Simulation summary

In experiments on YIn3 (Pm-3m) at ambient pressure, a = 4.592 Å (experimental value quoted from Havinga et al. 1970).
Q: What does PBEsol give for AuCu3-type YIn3 (space group Pm-3m) (at 2 GPa)?
A: The lattice constant a is 4.521 Å, the density is 7.785 g/cm³, the mean distance to the nearest neighbour is 3.197 Å, the shortest distance from In to its first shell of neighbours is 3.197 Å, the longest distance from In to its first shell of neighbours is 3.197 Å and the change in volume is -2.867 %.

Task: estimate the PBEsol result for WMoCuAl5 (space group #123).
Answer: lattice constant a 3.753 Å, lattice constant c 8.176 Å, density 6.895 g/cm³ and mean distance to the nearest neighbour 2.654 Å

Experiment gives LiNbS2 (P63/mmc) at ambient pressure a = 3.331, c = 12.9 Å (diffraction).
Q: What does PBEsol give for 2H-LiNbS2 (6 GPa)?
A: The lattice constant a is 3.276 Å, the lattice constant c is 12.43 Å, the density is 4.711 g/cm³, the mean distance to the nearest neighbour is 2.445 Å, the shortest distance from Nb to its first shell of neighbours is 2.455 Å and the longest distance from Nb to its first shell of neighbours is 2.455 Å.

Task: estimate the PBEsol result for InGaAlN3 (space group #156) (-0.8% biaxial strain parallel to (0001)).
Answer: lattice constant a 3.233 Å, lattice constant c 8.093 Å, density 5.747 g/cm³, mean distance to the nearest neighbour 1.938 Å, shortest distance from In to its first shell of neighbours 2.074 Å and longest distance from In to its first shell of neighbours 2.169 Å

Task: estimate the PBEsol result for BeZnS2 (space group #156) (-3% biaxial strain parallel to (0001)).
Answer: lattice constant a 3.486 Å, lattice constant c 6.042 Å, density 3.617 g/cm³, mean distance to the nearest neighbour 2.132 Å, shortest distance from Zn to its first shell of neighbours 2.247 Å and longest distance from Zn to its first shell of neighbours 2.286 Å

Task: estimate the PBEsol result for Hf2ZrCN2 (space group #156).
Answer: lattice constant a 3.228 Å, lattice constant c 7.885 Å, density 11.39 g/cm³ and mean distance to the nearest neighbour 2.252 Å

As measured, TlBiSe2 (R-3m) has a = 4.24, c = 22.33 Å (rhombohedral, hexagonal axes).
Q: What does PBEsol give for TlBiSe2 (space group #166)?
A: The lattice constant a is 4.240 Å, the lattice constant c is 22.17 Å, the density is 8.246 g/cm³ and the mean distance to the nearest neighbour is 3.010 Å.

As measured, MgB2 (P6/mmm) has a = 3.086, c = 3.521 Å (hexagonal, P6/mmm, powder, 300 K, diffraction) and a density of 2.63 g/cm³ (X-ray density).
Task: estimate the PBEsol result for AlB2-type MgB2 (space group P6/mmm).
Answer: lattice constant a 3.067 Å, lattice constant c 3.489 Å, density 2.683 g/cm³, mean distance to the nearest neighbour 2.009 Å and mean distance from Mg to its 12 nearest neighbours 2.486 Å

Experimentally, unstrained SiC (3C, F-43m) has a = 4.359 Å (300 K) and a density of 3.21 g/cm³.
Q: What does PBEsol give for β-SiC (uniaxial [111] strain of +1.5%)?
A: The lattice constant a is 4.374 Å, the density is 3.183 g/cm³, the mean distance to the nearest neighbour is 1.890 Å, the shortest distance from Si to its first shell of neighbours is 1.890 Å, the longest distance from Si to its first shell of neighbours is 1.907 Å and the mean transverse strain is -0.137 %.

Task: estimate the r2SCAN+D3(BJ) result for MoSeTe (space group #62).
Answer: lattice constant a 13.88 Å, lattice constant b 3.414 Å, lattice constant c 5.897 Å, density 7.192 g/cm³, mean distance to the nearest neighbour 2.589 Å and mean spacing of the layers 6.940 Å

Experiment gives IrO2 (P42/mnm) a = 4.48, c = 3.14 Å (tetragonal) and a density of 11.66 g/cm³ (tetragonal).
Q: What does PBEsol give for rutile-type IrO2?
A: The lattice constant a is 4.471 Å, the lattice constant c is 3.154 Å, the density is 11.81 g/cm³, the mean distance to the nearest neighbour is 1.953 Å, the shortest distance from Ir to its first shell of neighbours is 1.953 Å and the longest distance from Ir to its first shell of neighbours is 1.987 Å.

As measured, BAs (F-43m) at ambient pressure has a density of 5.22 g/cm³. As measured, BAs (cubic, F-43m) at ambient pressure has a = 4.777 Å (298 K).
Q: What does PBEsol give for cubic BAs (2.5 GPa)?
A: The lattice constant a is 4.741 Å, the density is 5.343 g/cm³, the mean distance to the nearest neighbour is 2.053 Å, the shortest distance from As to its first shell of neighbours is 2.053 Å, the longest distance from As to its first shell of neighbours is 2.053 Å and the change in volume is -1.711 %.

Task: estimate the PBE result for Ba2ZrNbO6 (space group #123) (uniaxial [001] strain of -3%).
Answer: lattice constant a 4.201 Å, lattice constant c 8.108 Å, density 6.437 g/cm³, mean distance to the nearest neighbour 2.222 Å, shortest distance from O to its first shell of neighbours 1.981 Å and longest distance from O to its first shell of neighbours 2.101 Å

Q: What does r²SCAN give for AuAg2In (space group #156)?
A: The lattice constant a is 3.064 Å, the lattice constant c is 9.258 Å, the density is 11.64 g/cm³ and the mean distance to the nearest neighbour is 2.886 Å.

Experimentally, PbTiO3 (P4mm) at ambient pressure has a density of 7.94 g/cm³. Experimentally, PbTiO3 (tetragonal, P4mm) at ambient pressure has a = 3.905, c = 4.152 Å (298 K).
Q: What does PBEsol give for tetragonal PbTiO3 (12 GPa)?
A: The lattice constant a is 3.841 Å, the density is 8.785 g/cm³, the mean distance to the nearest neighbour is 2.021 Å, the shortest distance from Pb to its first shell of neighbours is 2.583 Å and the longest distance from Pb to its first shell of neighbours is 2.721 Å.

Experiment gives WC (hexagonal, P-6m2) at ambient pressure a = 2.9, c = 2.83 Å. Experiment gives WC (α, hexagonal, P-6m2) at ambient pressure a density of 15.7 g/cm³ (293 K).
Task: estimate the PBEsol result for hexagonal WC (space group P-6m2) (at 2.5 GPa).
Answer: lattice constant a 2.892 Å, lattice constant c 2.823 Å, density 15.91 g/cm³, mean distance to the nearest neighbour 2.186 Å, shortest distance from W to its first shell of neighbours 2.186 Å and longest distance from W to its first shell of neighbours 2.186 Å

Q: What does rev-vdW-DF2 give for a sheet of GeSb2S4 (two layers, parallel, S over a deeper S)?
A: The lattice constant a is 3.851 Å, the mean distance to the nearest neighbour is 2.658 Å, the height between the outermost atoms is 22.74 Å and the spacing of the two layers' centres is 12.71 Å.

In experiments on NaSbF6 (Fm-3m), a = 8.203 Å.
Q: What does PBEsol give for NaSbF6 (space group Fm-3m)?
A: The lattice constant a is 8.427 Å, the density is 2.872 g/cm³, the mean distance to the nearest neighbour is 1.958 Å, the shortest distance from F to its first shell of neighbours is 1.909 Å and the longest distance from F to its first shell of neighbours is 1.909 Å.

Q: What does PBEsol give for Nb2CO (space group #166)?
A: The lattice constant a is 3.153 Å, the lattice constant c is 15.63 Å, the density is 7.916 g/cm³, the mean distance to the nearest neighbour is 2.189 Å and the mean distance from C to its 6 nearest neighbours is 2.134 Å.

Experiment gives GaSb (F-43m) a = 6.118 Å (zinc blende) and a density of 5.619 g/cm³ (single crystal, 293 K).
Q: What does PBE give for zinc-blende GaSb (space group F-43m)?
A: The lattice constant a is 6.215 Å, the density is 5.299 g/cm³ and the mean distance to the nearest neighbour is 2.691 Å.

As measured, NbSiAs (P4/nmm) has a = 3.491, c = 7.899 Å (diffraction).
Q: What does PBEsol give for NbSiAs (space group #129)?
A: The lattice constant a is 3.475 Å, the lattice constant c is 7.876 Å, the density is 6.842 g/cm³, the mean distance to the nearest neighbour is 2.595 Å, the shortest distance from Nb to its first shell of neighbours is 2.653 Å and the longest distance from Nb to its first shell of neighbours is 2.811 Å.

Q: What does PBEsol give for Nb_Ir in pyrite IrS2 (substituted fraction x = 1/8)?
A: The lattice constant a is 5.702 Å, the mean distance from the doped site to its 6 nearest neighbours is 2.415 Å and the change in volume per atom is 1.183 %.

Q: What does PBE+D3(BJ) give for VMn3O8 (space group #166)?
A: The lattice constant a is 5.777 Å, the lattice constant c is 13.63 Å, the density is 4.347 g/cm³, the mean distance to the nearest neighbour is 1.920 Å and the mean spacing of the layers is 4.543 Å.

Experiment gives LiBSiO4 (I-4) at ambient pressure a = 4.399, c = 6.837 Å.
Task: estimate the PBEsol result for LiBSiO4 (space group #82) (10 GPa).
Answer: lattice constant a 4.270 Å, lattice constant c 6.682 Å, density 2.994 g/cm³, mean distance to the nearest neighbour 1.548 Å, shortest distance from B to its first shell of neighbours 1.460 Å and longest distance from B to its first shell of neighbours 1.460 Å

In experiments on unstrained PbSnF4 (tetragonal, P4/nmm), the density is 6.57 g/cm³ (X-ray density).
Q: What does r²SCAN give for PbSnF4 (space group #20) (-2% biaxial strain parallel to (010))?
A: The lattice constant a is 6.968 Å, the lattice constant b is 7.264 Å, the lattice constant c is 8.020 Å, the density is 6.576 g/cm³, the mean distance to the nearest neighbour is 2.195 Å and the shortest distance from Sn to its first shell of neighbours is 2.116 Å.

Q: What does PBE give for Hg substituting for Cd in MgCd (space group Pmma) (1 in 16) (remark: doubtful: the k-mesh, or the interpolation on it, may be too coarse)?
A: The lattice constant a is 5.021 Å, the lattice constant b is 3.293 Å and the lattice constant c is 5.214 Å.

Experimentally, LaAlO3 (R-3c) has a = 3.78 Å (perovskite) and a density of 6.532 g/cm³ (perovskite, from unit-cell volume).
Task: estimate the r²SCAN result for rhombohedral LaAlO3 (space group #167).
Answer: lattice constant a 5.364 Å, lattice constant c 13.10 Å, density 6.529 g/cm³ and mean distance to the nearest neighbour 2.025 Å

In experiments on BaSe (B1, Fm-3m) at ambient pressure, the density is 5.02 g/cm³. In experiments on BaSe (Fm-3m) at ambient pressure, a = 6.6 Å.
Q: What does PBEsol give for rock-salt BaSe (space group Fm-3m) (at 4 GPa)?
A: The lattice constant a is 6.379 Å, the density is 5.534 g/cm³, the mean distance to the nearest neighbour is 3.190 Å, the shortest distance from Se to its first shell of neighbours is 3.190 Å, the longest distance from Se to its first shell of neighbours is 3.190 Å and the change in volume is -7.922 %.

In experiments on K2Te (fluorite, Fm-3m) at ambient pressure, a = 8.15 Å (X-ray diffraction) and the density is 2.51 g/cm³ (X-ray).
Task: estimate the PBEsol result for antifluorite K2Te (4.5 GPa).
Answer: lattice constant a 7.560 Å, density 3.164 g/cm³, mean distance to the nearest neighbour 3.273 Å, shortest distance from Te to its first shell of neighbours 3.273 Å, longest distance from Te to its first shell of neighbours 3.273 Å and change in volume -18.07 %

Task: estimate the PBEsol result for MgZnO2 (space group P4/mmm) (+0.8% biaxial strain in the (110) plane).
Answer: lattice constant a 3.005 Å, lattice constant c 4.272 Å, density 5.240 g/cm³, mean distance to the nearest neighbour 2.109 Å, shortest distance from Mg to its first shell of neighbours 2.109 Å and longest distance from Mg to its first shell of neighbours 2.140 Å

Experimentally, NbB (Cmcm) has a = 3.296, b = 8.722, c = 3.165 Å (polycrystal, 295 K, powder X-ray diffraction, on the paper's own axes). Experimentally, unstrained NbB (Cmcm) has a density of 7.5 g/cm³ (theoretical (X-ray) density).
Q: What does PBEsol give for CrB-type NbB (space group #63) (uniaxial [010] strain of +0.5%)?
A: The lattice constant a is 3.273 Å, the lattice constant b is 8.734 Å, the lattice constant c is 3.150 Å, the density is 7.650 g/cm³, the mean distance to the nearest neighbour is 2.135 Å and the shortest distance from B to its first shell of neighbours is 1.875 Å.

Measurements on unstrained NaInO2 (rhombohedral delafossite, R-3m) find a = 3.235 Å (hexagonal setting).
Q: What does PBEsol give for NaInO2 (space group #166) (uniaxial [0001] strain of -0.75%)?
A: The lattice constant a is 3.243 Å, the lattice constant c is 16.27 Å, the density is 5.709 g/cm³, the mean distance to the nearest neighbour is 2.260 Å, the shortest distance from In to its first shell of neighbours is 2.203 Å and the longest distance from In to its first shell of neighbours is 2.203 Å.